Simulation summary

AgFeSe2 in P-4m2 / r2SCAN+rVV10 / density: 5.65 g cm⁻³ / cohesive energy Ec: 3.63 eV per atom
CsAmCl3 in P4/mbm / time-dependent LDA / energy loss at the strongest EEL peak by time-dependent density functional theory: 22.7 eV
monoclinic UO2(SeO3) in P21/m, no. 11 / HSE06+D3 / calculated VBM–CBM gap: 4.24 eV
wurtzite BeO / HSE06@PBE / calculated VBM–CBM gap: 9.51 eV; vs experiment: band gap = 10.6 eV (wurtzite)
MnGa2Se4 in I-42m / DFT-r2SCAN / density: 4.85 g cm⁻³ / E_compound − E_competing phases: 12 meV/atom / cohesive energy Ec: 3.49 eV per atom
trigonal ZrSe2 in P-3m1, no. 164 / HSE06+D3 / calculated VBM–CBM gap: 0.55 eV; vs experiment: optical gap = 1.2 eV (nominal composition, actually Se-deficient, optical measurements)
Hf2GeN2I4 in Amm2 / r2SCAN+D4 / minimum optical phonon frequency at q = 0: -63 cm⁻¹ / max. Gamma-point phonon frequency (incl. LO/TO splitting): 656 cm⁻¹
CdZnS2 in P3m1 / DFT (LDA) / cell volume per atom: 21.0 A^3/atom
L11 PtCu in R-3m, +3% biaxial strain in the (0001) plane / MEAM (force field) / lowest optical phonon frequency at Γ (imaginary shown as negative): 110.0 cm⁻¹
PbPtSeTe in R3m / DFT-PBEsol / density: 10.13 g cm⁻³ / mean NN distance: 2.759 angstrom / a-axis length: 3.796 angstrom / unit cell dimension c: 23.98 angstrom / Pt-site bond length averaged over the 6 nearest neighbours: 2.608 angstrom
SrTiO3 in Amm2, +1.6% uniaxial strain along [100], other dimensions held / DFT-HSE06 / calculated min. direct gap: 3.794 eV; vs experiment: unstrained SrTiO3 (cubic perovskite, Pm-3m): smallest direct gap = 3.75 eV
monoclinic CsHg5Cl11 in C2/m, no. 12 / G0W0 with the Bethe-Salpeter equation (from r2SCAN) / lowest direct excitonic transition energy from G₀W₀ and the Bethe–Salpeter equation: 4.51 eV / calculated Eb of the optical-gap exciton: 0.71 eV